calcium copper rhodium oxide Ca$_{3}$CuRhO$_{6}$ (space group C2/c, #15), inner-shell 2p electrons of Cu atoms, reference: copper, in space group 225 / r2SCAN (remark: Divalent Cu's line probably comes out about 1.5 eV too low, so even the shift's sign may be wrong) / initial-state contribution to the core-level shift 0.03 eV
scandium hafnium nitride Sc$_{4}$HfN$_{5}$ (space group Immm, #71) / r2SCAN / shear modulus 179 GPa / modulus of elasticity 424 GPa / Poisson's ratio 0.19 / ρ 6.25 g/cm3 / modulus of hydrostatic compression 226 GPa / A$_{U}$ 0.00
Ir-Sn compound Ir$_{3}$Sn$_{7}$ (space group Im-3m, #229), (211) facet, terminated by half a plane of Sn over 2 Sn / r2SCAN / γ$_{surf}$ 0.74 J m-2
indium fluoride InF$_{3}$ (space group Pm-3m, #221), hole-type charge carriers / HSE06 + spin-orbit coupling / maximum PF/τ at 300 K 32 ×10¹⁰ W/(m K² s) / maximum PF/τ at 600 K 56 ×10¹⁰ W/(m K² s) / maximum PF/τ at 900 K 80 ×10¹⁰ W/(m K² s)
niobium ruthenium boride Nb$_{2}$RuB$_{2}$ (space group P4/mnc, #128), $\mathrm{v_{B}}$ migration, path: the easiest / r2SCAN on a learned potential's paths / migration energy barrier 4.07 eV
scandium titanium nitride ScTiN$_{2}$ (space group P4/mmm, #123) / r2SCAN / DOS at the Fermi level 0.28 per eV per atom
hafnium zirconium oxide HfZrO$_{4}$ (space group Pc, #7), La substitutional on Zr next to a Sc substitutional on Hf, an ordered alloy / HSE06 (remark: the host may rearrange around La_Zr–Sc_Hf(+1); the host may rearrange around La_Zr(+1)) / binding energy for ($\mathrm{La_{Zr}}$-$\mathrm{Sc_{Hf}}$)$^{•}$ from $\mathrm{La_{Zr}}^{•}$ + $\mathrm{Sc_{Hf}}^{×}$ (positive = bound) 1.14 eV
manganese nickel germanide Mn$_{3}$Ni$_{7}$Ge$_{2}$ (space group I4/mmm, #139) / r2SCAN / E$_{f}$ -0.24 eV per atom
zinc aluminum selenide ZnAl$_{2}$Se$_{4}$ (space group I-42m, #121) / r2SCAN / r2SCAN E$_{g}$ w/o SOC 2.69 eV [measured: ZnAl2Se4 (I-4): band gap 3.52 eV (at 13 K, by optical spectroscopy, on a single crystal)]
anorpiment (As$_{2}$S$_{3}$), at 300 K / r2SCAN+rVV10 / median group velocity of heat-carrying phonons along the direction of lowest thermal conductivity 1.1 km s⁻¹ / median relaxation time τ of the heat carriers in the most thermally resistive direction 8.2 ps
Fe2VSn (space group Fm-3m) / BLYP (remark: in its own antiferromagnetic order) / net magnetic moment μ 0.00 Bohr magnetons per atom
platinum aluminum phosphide Pt$_{5}$AlP (space group P4/mmm, #123) / r2SCAN + spin-orbit coupling (remark: The undoped crystal's own electrons and holes change the coefficient by 10 μV/K or more up to 10²⁰ per cm³ at 300 K, up to 10²¹ at 600 K and up to 10²¹ at 900 K, and the second set's often at heavier doping and lower temperature too. Those values, of which some even have their sign reversed, hang on the overlap, and on giving electrons and holes the same relaxation time. r2SCAN can close a real gap. HSE06 gives these bands no gap) / 300 K intrinsic carrier concentration 1.3e+21 cm^-3 / 600 K intrinsic carrier concentration 1.4e+21 cm^-3 / 900 K intrinsic carrier concentration 1.5e+21 cm^-3